Simulation summary

Crystal; Symmetry; System; Theory; Remark; Result; expt.
ordered YHg0.75Zn0.25; #123; at 8 GPa; MACE-MPA-0 (machine-learned potential); -; lowest optical phonon at the zone centre (negative if imaginary) 46.77 cm⁻¹; -
tetragonal CuAlS2(110)/cubic Si(110) interface, coincidence cell 2; -; -; r²SCAN+rVV10; -; "work of separation 2.02 J/m²; shortest distance across 2.25 Å"; -
Ba2Ru3O8; #12; -; DFT (r2SCAN); -; "nearest neighbours (Ru–O) 1.96 Å; nearest neighbours (Ba–O) 2.55 Å"; -
SrSnO3; Cmcm; +1.6% uniaxial strain along [100], other dimensions held; DFT (r2SCAN); -; "energy relative to the unstrained cell 3.397 meV/atom; uniaxial stress, positive in tension 5.060 GPa"; -
strontium samarium oxide; #227; -; Boltzmann equation in r²SCAN; -; "share of the lattice thermal conductivity that is tunnelling between modes at 300 K by the Boltzmann equation in r2SCAN 3.00 %; ratio of the best direction's lattice thermal conductivity to the worst's at 300 K by the Boltzmann equation in r2SCAN 1.00; lattice thermal conductivity in its worst direction at 300 K by the Boltzmann equation in r2SCAN 11.65 W/(m K); mean width of the phonons, as a share of their frequency, at 300 K by the Boltzmann equation in r2SCAN 2.10 %; mean lattice thermal conductivity at 300 K by the Boltzmann equation in r2SCAN 11.65 W/(m K); mean lattice thermal conductivity in r2SCAN at 300 K in grains of 20 nm 2.9 W/(m K)"; -
barium zirconate; #74; -; DFT (r2SCAN); -; distance to the next valence band 0.00 eV; -
niobium(III) oxide; #148; -; r²SCAN + spin-orbit coupling; The undoped crystal's own electrons and holes change the coefficient by 10 μV/K or more up to 10¹⁸ per cm³ at 300 K, up to 10²⁰ at 600 K and up to 10²⁰ at 900 K, and the second set's often at heavier doping and lower temperature too. Those values hang on the gap, and on giving electrons and holes the same relaxation time. r2SCAN usually makes a gap too narrow. HSE06 gives these bands a gap of 0.49 eV; "undoped carriers of each sign (300 K) 1.8e+18 per cm³; undoped carriers of each sign (600 K) 4.5e+19 per cm³; undoped carriers of each sign (900 K) 1.6e+20 per cm³"; -
Au3In4; #12; -; DFT (r2SCAN); -; formation energy -0.3 eV per atom; -
Ta3Fe; P21/m; -; DFT (r2SCAN); -; "field gradient Vzz (Fe) 5.21 ×10²¹ V/m²; field gradient's asymmetry (Fe) 0.05"; -
CsKVBr6; #8; -; r²SCAN+U+rVV10; -; "energy above hull 41 meV/atom; density 4.14 g/cm³"; -
NiSi64; P-43m; (100) surface, ending in 8 Si over 8 Si, 8 Si, 8 Si, 8 Si, 8 Si and NiSi8; DFT (r2SCAN); -; work function 5.3 eV; -
cubic zinc selenide (110); -; outermost layer ZnSe, subsurface ZnSe, from the bulk band edges; hybrid DFT (HSE06); -; surface electron affinity 3.9 eV; surface electron affinity 4.12 eV ((110) face, photoemission ionisation energy minus band gap)
CuGaBr4; P-42c; -; r²SCAN+rVV10 shifted to the HSE06 gap; -; "onset of direct absorption at 1 per μm 3.37 eV; calculated onset above band gap 0.06 eV; onset of direct absorption at 10 per μm 3.93 eV; direct absorption at 589 nm 0.00 per μm; efficiency of an ideal solar cell 0.5 μm thick by direct absorption 1.9 %"; -
Sr3Ni4As4; Immm; -; DFT (r2SCAN); -; "unscreened plasma energy of free electrons 3.09 eV; least unscreened plasma energy over polarisations 2.43 eV; lowest plasmon 14.67 eV; sunlight absorbed by an opaque piece 52 %; daylight through a 10 nm film 41 %; width of hyperbolic range 0.00 eV"; -
Cd2ZnSe2S; Cmc21; N on Se's site, in the growth that favours it most; r²SCAN+rVV10 with HSE06 band edges; further charges may be stable; formation energy with Fermi level in mid gap 2.67 eV; -
Cs2PtCl4; P4/mmm; Ga substituting for Pt, 1 in 4; r²SCAN+D3(BJ)-ATM; -; "calculated widest gap near the Fermi level 1.228 eV; calculated gap between filled and empty levels 0.727 eV"; -
SnPt3S8; #164; -; rev-vdW-DF2; -; calculated smallest direct gap 0.953 eV; -
ordered ZnS0.25Te0.75; #156; Bi at the Te position (site 2 of 3), 1 in 12; hybrid DFT (HSE06); -; calculated gap between filled and empty levels 0.000 eV; -
Sc5HfIn4; #123; -; DFT (r2SCAN); -; formation energy -0.4 eV per atom; -
C8H22I4N2Pb; #14; -; r²SCAN+rVV10 shifted to the HSE06 gap; -; "refractive index at long wavelengths 1.93; electronic permittivity 3.74; refractive index at 589 nm 2.04; birefringence at long wavelengths 0.047; birefringence at 589 nm 0.083; Abbe number 9.9"; -
SrB4O7; Pmn21; -; G0W0 with the Bethe-Salpeter equation (from r²SCAN); -; "energy of the lowest direct exciton by G0W0 and the Bethe-Salpeter equation 9.98 eV; calculated binding energy of the exciton that the optical gap counts 1.22 eV"; -
HgZn7S4Se4; #156; -; DFT (r2SCAN); -; "lattice constant a 3.937 Å; lattice constant c 26.05 Å; density 5.236 g/cm³; mean distance to the nearest neighbour 2.387 Å"; -
μ-Mo6Co7; -; -; DFT (r2SCAN); -; "interband ε2 (3 eV) 26; interband ε2 (5 eV) 11"; -
SnSb6Te10; #166; -; r²SCAN+rVV10; -; "mean Bader basin volume (Sn) 24.9 Å³; mean Bader basin volume (Sb) 25.9 Å³; mean Bader basin volume (Te) 37.5 Å³"; -